Q: What does PBEsol give for the (010) face of HfIrAl2 (Cmcm, no. 63) (9.6 Å slab)?
A: The work function Φ is 3.68 eV.

Task: estimate the Boltzmann equation in PET-MAD, on a structure that the potential relaxed and DFT didn't result for CaMg3GeN4 (I4_1/a, no. 88) (temperature: 300).
Answer: average lattice thermal conductivity at 300 K from the Boltzmann transport equation with a machine-learned potential 4.14 W m⁻¹ K⁻¹, lattice thermal conductivity (LTC) along the highest-LTC direction, MLFF-based BTE, 300 K 4.30 W m⁻¹ K⁻¹, Boltzmann-transport lattice thermal conductivity κl along the poorest-conducting direction at 300 K from a machine-learned force field 3.82 W m⁻¹ K⁻¹, MLIP-based Boltzmann-transport lattice thermal conductivity anisotropy (highest/lowest direction) at 300 K 1.13, mean lattice contribution to the thermal conductivity at 300 K with all elements monoisotopic (Boltzmann equation, machine-learnt potential) 4.18 W m⁻¹ K⁻¹ and MLIP-BTE average phonon linewidth normalized by frequency at 300 K 1.63 %

Task: estimate the r²SCAN result for Y3Cu4Si2 (P-62m).
Answer: average interband dielectric loss factor ε″ over the 800–2500 nm band 18

Q: What does HSE06 give for CdSbAs (I2_12_12_1, no. 24)?
A: The calculated E_gap is 0.45 eV.

Q: What does r2SCAN+rVV10 give for the (043) face of LaI2Br (Cmcm, no. 63) (remark: perhaps lowered by a distortion)?
A: The surface energy is 0.10 J/m².

Q: What does r²SCAN give for the Mo–W exchange defect in WMo3 (R-3m, no. 166) (charge: 0)?
A: The formation energy of a close antisite pair is -0.01 eV.

Q: What does r²SCAN give for W61Si39 metallic glass (at.%) (remark: a learned potential made the glass; this method failed its lab check)?
A: The total thermal conductivity κ_tot at T = 300 K is 4.45 W m⁻¹ K⁻¹, the 300 K electronic heat conductivity λe is 3.97 W m⁻¹ K⁻¹ and the vibrational thermal conductivity at 300 K is 0.48 W m⁻¹ K⁻¹.

In the lab, AlWO4 (C2/m) shows a volume of 9.78 Å³/atom (diffraction).
Task: estimate the r2SCAN+U result for AlWO4 (P2_1/m, no. 11).
Answer: V/N 11.6 Å3/atom

Q: What does TPSS give for SrScPt2Ga4 (Amm2, no. 38)?
A: The near-Fermi-level density of states (DOS, window half-width ≈ 0.2 eV) is 0.509 states/eV per atom.

Task: estimate the HSE06 result for BiTaF8 (P21/m).
Answer: calculated E_gap 6.21 eV

Task: estimate the r2SCAN+U result for CaPu2B10O19 (C2).
Answer: shortest B–O bond length 1.34 Å, shortest Pu–O bond length 2.24 Å and shortest Ca–O bond length 2.33 Å

Task: estimate the r²SCAN result for Ni14AlSb (P4/mmm, no. 123).
Answer: magnitude of the Sb quadrupole coupling constant 30.6 MHz and highest Sb NQR frequency 9.19 MHz